We ran r²SCAN+rVV10 on Ba₃PtBi₃ (C2/m, no. 12) and found that its energy above hull (E_hull) is 58 meV per atom, its cohesive energy per atom is 3.87 eV/atom, its N(E_F) is 0.38 per eV per atom, its γ_band is 6.16 mJ/(mol K²), its ρ_calc is 8.15 g/cm³ and its DFT+SOC formation energy is -0.936 eV/atom. We ran r²SCAN on Cr₃AlB₄ (Pmmm, no. 47) and found that its C_p(300 K) is 136.0 J/(mol K), its heat capacity per unit mass at 300 K is 0.602 kJ/(kg K) and its electronic contribution to the heat capacity is 1.6 J/(mol K). We ran ab initio molecular dynamics (r²SCAN, at a learned potential's melting point) on Ba₅Pb₃ (I4/mcm, no. 140) and found that its AIMD enthalpy change on melting is 108.8 kJ/mol, its solid-to-liquid volumetric change at the melting point is 4.7 %, its volume of the solid at the calculated melting point from ab initio molecular dynamics is 48.29 Å³/atom, its density ρ in the molten state at the predicted melting temperature (ab initio MD) is 5.37 g/cm³, its mean self-diffusion coefficient D of the liquid at the calculated melting temperature from ab initio molecular dynamics is 1.0 10⁻⁵ cm²/s and its N(E_F) of the liquid at the calculated T_m (AIMD) is 0.55 per eV and atom. When EuZn₂Ge₂ (P4/nmm, no. 129) is calculated with r²SCAN, the energy above hull (E_hull) is 0.0 meV per atom, the cohesive energy per atom is 3.03 eV/atom, the N(E_F) is 0.29 per eV per atom, the γ_band is 3.40 mJ/(mol K²) and the ρ_calc is 7.29 g/cm³. We ran PBEsol+DMFT on LaRh₂O₆ (P3̄1m, no. 162) and found that its Sommerfeld parameter γ is 57.051 mJ/(mol K²). We ran r²SCAN on Cu2Cr3NbS8 (Pmna) and found that its energy above hull (E_hull) is 0.0 meV per atom, its cohesive energy per atom is 4.40 eV/atom, its N(E_F) is 0.019 per eV per atom, its γ_band is 0.6 mJ/(mol K²) and its ρ_calc is 4.28 g/cm³. We ran r²SCAN on CuAsTe (C2/m) and found that its energy above hull (E_hull) is 103 meV per atom, its cohesive energy per atom is 2.97 eV/atom, its N(E_F) is 0.34 per eV per atom, its γ_band is 2.40 mJ/(mol K²), its ρ_calc is 6.05 g/cm³ and its DFT+SOC formation energy is 0.038 eV/atom. We ran r²SCAN+DMFT at 600 K with a fixed double counting, paramagnetic on La₃Ni₂B₂N₃ (I4/mmm, no. 139) and found that its paramagnetic DMFT band gap is 0.0 eV, its DMFT mass enhancement is 1.08, its Sommerfeld coefficient γ per formula unit from DMFT is 8.1 mJ/(mol K²), its largest instantaneous local magnetic moment along one axis from DMFT is 0.99 μB and its largest long-lived local moment along one axis in paramagnetic DMFT is 0.04 μB. Experimentally, La3Ni2B2N3 (I4/mmm) has a band gap of 0 eV (a metal, no gap) and a Sommerfeld coefficient of 26 mJ/(mol K²) (roughly, with some nitrogen vacancies, from the low-temperature heat capacity, on a polycrystal). When NbNiCu (Immm, no. 71) is calculated with r²SCAN, the energy above hull (E_hull) is 55 meV per atom, the cohesive energy per atom is 5.08 eV/atom, the N(E_F) is 0.70 per eV per atom, the γ_band is 4.95 mJ/(mol K²) and the ρ_calc is 9.07 g/cm³. We ran r²SCAN on Ca₅SnS₆ (C2/m, no. 12) and found that its heat capacity at 50 K and constant volume is 64 J/(mol K), its heat capacity at 100 K and constant volume is 173 J/(mol K), its heat capacity at 200 K and constant volume is 257 J/(mol K), its heat capacity at 298 K and constant volume is 278 J/(mol K), its heat capacity at 600 K and constant volume is 294 J/(mol K) and its heat capacity at 1000 K and constant volume is 298 J/(mol K). When Zr3V2Ga6 (Pmmn) is calculated with r²SCAN, the energy above hull (E_hull) is 15 meV per atom, the cohesive energy per atom is 4.52 eV/atom, the N(E_F) is 0.40 per eV per atom, the γ_band is 10.2 mJ/(mol K²) and the ρ_calc is 7.00 g/cm³. We ran r²SCAN on V₅MoSb₂ (P4̄m2, no. 115) and found that its energy above hull (E_hull) is 1 meV per atom, its cohesive energy per atom is 4.51 eV/atom, its N(E_F) is 0.49 per eV per atom, its γ_band is 9.20 mJ/(mol K²), its ρ_calc is 8.21 g/cm³ and its DFT+SOC formation energy is -0.246 eV/atom.